Calculated properties

Q: What does PBEsol, harmonic give for trigonal cesium lutetium cadmium telluride CsLuCd$_2$Te$_4$ (space group #156)?
A: The upper bound over lower bound of the lowest phononic bandgap from DFT-PBEsol (taken as 1 without a gap) is 1, the zero-point vibrational energy calculated with PBEsol is 16.8 meV/atom, the phonon entropy at 298 K calculated with the PBEsol functional is 396.0 J/(mol K) and the harmonic C$_v$(298 K) from PBEsol is 196.0 J/(mol K).

Q: What does GGA-PBEsol give for cubic IrPd$_3$ intermetallic (space group #221)?
A: The mean coefficient of linear thermal expansion at T = 300 K is 9.064 ppm/°C, the mean Gruneisen parameter ⟨γ⟩ (300 K) is 2.363, the heat capacity at 300 K under constant pressure is 101.00 J/(mol K) and the entropy at 298.15 K is 141.80 J/(mol K).

Task: estimate the PBEsol, harmonic result for cubic actinium rhodium hydride AcRhH$_3$ (space group #221).
Answer: upper bound over lower bound of the lowest phononic bandgap from DFT-PBEsol (taken as 1 without a gap) 2.53, zero-point vibrational energy calculated with PBEsol 93.4 meV/atom and phonon entropy at 298 K calculated with the PBEsol functional 105.5 J/(mol K)

Q: What does PET-OMAD-S (machine-learned potential) give for defect chalcopyrite HgAl$_2$S$_4$?
A: The mean coefficient of linear thermal expansion at T = 300 K is 7.932 ppm/°C, the mean Gruneisen parameter ⟨γ⟩ (300 K) is 0.575, the heat capacity at 300 K under constant pressure is 152.60 J/(mol K) and the entropy at 298.15 K is 204.33 J/(mol K).

Measurements on GaSb (F-43m) at ambient pressure find a Grüneisen parameter of 0.75 (high-temperature value, thermal expansion), a heat capacity of 11.6 cal/(mol K) (298 K, calorimetry) and a standard entropy of 18.18 cal/(mol K) (298.15 K). Measurements on GaSb (zincblende, F-43m) at ambient pressure find a linear thermal expansion coefficient of 6.9 10⁻⁶/K (300 K).
Task: estimate the GGA-PBEsol result for zinc-blende GaSb (space group F-43m) (at 3 GPa).
Answer: mean coefficient of linear thermal expansion at T = 300 K 3.913 ppm/°C, mean Gruneisen parameter ⟨γ⟩ (300 K) 0.536, heat capacity at 300 K under constant pressure 47.36 J/(mol K) and entropy at 298.15 K 75.90 J/(mol K)

Q: What does GGA-PBEsol give for full-Heusler LiIrGa$_2$?
A: The frequency of the lowest Γ-point optical mode (negative values denote imaginary frequencies) is 149.2 cm^-1, the mean coefficient of linear thermal expansion at T = 300 K is 12.86 ppm/°C, the mean Gruneisen parameter ⟨γ⟩ (300 K) is 1.917, the heat capacity at 300 K under constant pressure is 94.08 J/(mol K) and the entropy at 298.15 K is 132.12 J/(mol K).

Experimentally, CdF2 (Fm-3m) has a linear thermal expansion coefficient of 21 10⁻⁶/K (fluorite, 298 K), a Grüneisen parameter of 2.447 (fluorite, 295 K), a heat capacity of 66.9 J/(mol K) (298.15 K) and a standard entropy of 77.4 J/(mol K) (single crystal, 298 K).
Q: What does GGA-PBEsol give for cubic CdF$_2$?
A: The frequency of the lowest Γ-point optical mode (negative values denote imaginary frequencies) is 223.3 cm^-1, the mean coefficient of linear thermal expansion at T = 300 K is 18.14 ppm/°C, the mean Gruneisen parameter ⟨γ⟩ (300 K) is 2.106, the heat capacity at 300 K under constant pressure is 69.51 J/(mol K) and the entropy at 298.15 K is 83.40 J/(mol K).

As measured, NaNCO (R3m) has a heat capacity of 86.6 J/(mol K) (298 K).
Q: What does GGA-PBEsol give for rhombohedral NaNCO (space group #160)?
A: The frequency of the lowest Γ-point optical mode (negative values denote imaginary frequencies) is 116.8 cm^-1, the mean coefficient of linear thermal expansion at T = 300 K is 38.07 ppm/°C, the in-plane (⊥ c) coefficient of linear thermal expansion at 300 K is 52.91 ppm/°C, the α$_c$ at 300 K is 8.392 ppm/°C, the mean Gruneisen parameter ⟨γ⟩ (300 K) is 1.306 and the heat capacity at 300 K under constant pressure is 75.56 J/(mol K).